- Rb2SrSn2S4 (C2/m): r²SCAN+rVV10 volume 29.6 Å³ per atom
- Ni6BeSi (P4/mmm): r²SCAN volume 10.1 Å³ per atom
- Ba4AsOTe (Cmcm): r²SCAN+rVV10 volume 33.9 Å³ per atom
- Li3Hf2ZrSe6 (P-31m): HSE volume 19.7 Å³ per atom
- Ba12Fe14O33 (I-4): r²SCAN+U volume 19.1 Å³ per atom
- Mo3Al4Si2 (C2): r²SCAN volume 14.5 Å³ per atom
- Al4O (P3m1): r²SCAN+rVV10 volume 13.7 Å³ per atom
- La2ScP3 (P-3m1): r²SCAN volume 24.7 Å³ per atom
- Lu15AgBi16O48 (P1): r²SCANh volume 15.3 Å³ per atom
- Ag3InAl2Se6 (I-4): r²SCAN+rVV10 volume 25.4 Å³ per atom
- Ba2SnS4 (Ama2): r²SCAN+rVV10 volume 29.9 Å³ per atom [lab value: Ba2SnS4 (Pna21): volume = 29.54 Å³/atom (diffraction)]
- TiTaAl2 (P4/mmm): r²SCAN volume 16.2 Å³ per atom
- Nb4PbC2 (R-3m): r²SCAN+rVV10 volume 15.4 Å³ per atom
- Ga4NP2Sb (Pm): r²SCAN volume 19.7 Å³ per atom
- PbHSe (P21/c): r²SCAN+rVV10 volume 27.1 Å³ per atom
- Ti4VMo3C4 (R3m): BEEF-vdW volume 12.6 Å³ per atom